DFT results

Formula  Symmetry  System  Theory  Remark  Result  experiment
NaMnVO4  Pnma  -  r²SCAN+U  -  volume per atom 12.4 Å^3/atom  volume 12.49 Å³/atom (293 K, diffraction)
Y2IrPt3Si4 (yttrium iridium platinum silicide)  P-4m2, No. 115  -  DFT-r2SCAN  -  density of states at the Fermi energy including spin-orbit interaction 0.38 per eV per atom; cohesive energy per atom with spin-orbit coupling (SOC) 6.02 eV per atom  -
Lu2MgSiC  Cmcm, No. 63  -  DFT-r2SCAN  -  E_f -0.46 eV per atom  -
inverse spinel magnesium gallate  P4122  Sm substituting for Mg  DFT-HSE06  further charges may be stable; 4f levels left out  (+/0) donor level above the valence band 4.71 eV; donor ionization energy (+/0) 0.04 eV  -
MgTaIr2  P4/mmm  -  DFT-PBEsol  without LO-TO splitting  highest phonon wavenumber at q = 0 (without LO–TO splitting) 351 1/cm  -
B3 AlP  -  -  derived from G₀W₀@HSE06  -  G0W0 correction to the HSE06 band gap 0.56 eV  -
RbInTe2  I4/mcm  -  r²SCAN+rVV10  without LO-TO splitting  highest phonon wavenumber at q = 0 (without LO–TO splitting) 188 1/cm  -
Ta-W-Ru compound Ta4WRu3  I4/mmm, No. 139  -  DFT-r2SCAN  -  absorption cross section per particle volume (C_abs/V) for a small sphere immersed in water, 400 to 700 nm 7.2 μm²/μm³; absorption cross section per particle volume (C_abs/V) for a small sphere immersed in water, 700 to 1350 nm 4.6 μm²/μm³  -
CaGeSiO5  C2/c, No. 15  aluminum on the germanium site (Al_{Ge})  r²SCAN with HSE06 band edges  further charges may be stable  zero-phonon line for electron capture in charge state 0 3.87 eV; relaxation energy E_rel (electron capture, initial charge 0) 1.35 eV; mean energy of the phonons coupled to electron capture by a center of charge 0 69 meV; Huang–Rhys factor (lower bound) for electron capture in the 0 charge state 19.5; classical activation energy for non-radiative electron capture by a centre of charge 0 1.18 eV; photoluminescence peak energy for radiative recombination of a conduction-band electron with the defect in charge state 0 2.52 eV  -
C8H5CuN2O2  P21/c, No. 14  -  r²SCAN+rVV10  -  bulk modulus B 21 GPa  -
Pb2O3 (100)/CaTiO3 (001) interface  -  -  r²SCAN+rVV10  -  work of separation per unit area 0.737 J/m^2; shortest film–substrate distance 2.32 angstrom; interfacial dipole 0.177 eV  -
dravite tourmaline NaMg3Al6Si6O18(BO3)3(OH)4  -  -  DFT-r2SCAN  -  d_NN(H–O) 0.95 angstrom; d_NN(B–O) 1.35 angstrom; d_NN(Si–O) 1.60 angstrom; d_NN(Al–O) 1.85 angstrom; d_NN(Mg–O) 2.03 angstrom; d_NN(Na–O) 2.33 angstrom  -